Calculated properties

Ti₆NbAl₅ (Cmmm, #65) / r2SCAN / average volume per atom: 16 Å3/atom
MoPt₂Se₅Te (Cm, #8) / r2SCAN+rVV10 / average volume per atom: 23 Å3/atom
CaNi(CO₃)₂ (R-3, #148) / r2SCAN+U / average volume per atom: 11 Å3/atom
CIN (Pmmn, #59) / HSE06+D3 / average volume per atom: 29 Å3/atom
high cristobalite (silicon(IV) oxide) / rigid-ion Morse (force field) / average volume per atom: 17 Å3/atom; vs experiment: volume = 15.04 Å³/atom (diffraction)
Nb₁₄IrPd (Cmmm, #65) / r2SCAN / average volume per atom: 17 Å3/atom
antifluorite Be2B (Fm-3m) / MS2 / average volume per atom: 8 Å3/atom; vs experiment: volume = 8.49 Å³/atom (diffraction)
CoPd₅ (Cmmm, #65) / EAM (force field) / average volume per atom: 14 Å3/atom
LaB₂C (Pbam, #55) / r2SCAN / average volume per atom: 12 Å3/atom
GaAl₂P₃ (Cmc2₁, #36) / r2SCAN / average volume per atom: 20 Å3/atom
TbZrVO₆ (P-1, #2), spin-restricted / r2SCAN / average volume per atom: 12 Å3/atom
Mo2FeB2 (P4/mbm), +0.8% biaxial strain in the (110) plane / PBEsol / average volume per atom: 10 Å3/atom; vs experiment: unstrained Mo2FeB2 (P4/mbm): volume = 10.60 Å³/atom (diffraction)
BaYAlTe₄ (P2₁/m, #11) / r2SCAN+rVV10 / average volume per atom: 34 Å3/atom
aluminum fluoride oxide (Pnma, #62) / r2SCAN+rVV10 / average volume per atom: 10 Å3/atom
ordered Hf₀.₂₅Ti₀.₇₅C (Cmmm, #65) / GFN1-xTB (tight binding) / average volume per atom: 10 Å3/atom
FeCoGa (P-3m1, #164) / r2SCAN / average volume per atom: 12 Å3/atom
Ag₃GeS₄ (I-42m, #121) / r2SCAN / average volume per atom: 22 Å3/atom
Mo₃Pt₅ (P4/mmm, #123) / vdW-DF3-opt1 / average volume per atom: 15 Å3/atom
LaCoGe₃ (I4mm, #107) / r2SCAN+rVV10 / average volume per atom: 18 Å3/atom; vs experiment: volume = 18.67 Å³/atom (diffraction)
AmTeO5 (P-1) / r2SCAN / average volume per atom: 14 Å3/atom
Ce2HSe2F (P-6m2) / r2SCAN / average volume per atom: 20 Å3/atom
Na₃PuBr₆ (R3, #146) / r2SCAN+rVV10 / average volume per atom: 31 Å3/atom
Al5C3N (P63mc), -1% uniaxial strain along [11-20] / PBEsol / average volume per atom: 11 Å3/atom; vs experiment: unstrained Al5C3N (P63mc): volume = 11.22 Å³/atom (diffraction)
rocksalt strontium monoxide (Fm-3m, #225), +1% axial strain in the [110] direction / r2SCAN / average volume per atom: 17 Å3/atom; vs experiment: unstrained SrO (Fm-3m): volume = 17.01 Å³/atom (diffraction)
HfTaRh6 (P4/mmm) / r2SCAN+SOC / average volume per atom: 15 Å3/atom
stannite Cu2ZnSiTe4 (I-42m), +0.75% uniaxial strain along [110] / PBEsol / average volume per atom: 26 Å3/atom
Ni8Zn2As (Immm) / r2SCAN / average volume per atom: 12 Å3/atom
CsNaZnI₄ (P2₁/m, #11) / r2SCAN+rVV10 / average volume per atom: 40 Å3/atom
YRhSi (Pnma, #62) / r2SCAN / average volume per atom: 18 Å3/atom
Pb₄Sn₃Se₂Te₅ (R3m, #160), biaxially strained by -2.25% in the (0001) plane / PET-OMat-S (machine-learned potential) / average volume per atom: 32 Å3/atom
Sr₂CdS₃ (Pnma, #62) / r2SCAN+rVV10 / average volume per atom: 25 Å3/atom
CaSnC₄N₄S₄ (C2, #5) / HSE06 / average volume per atom: 19 Å3/atom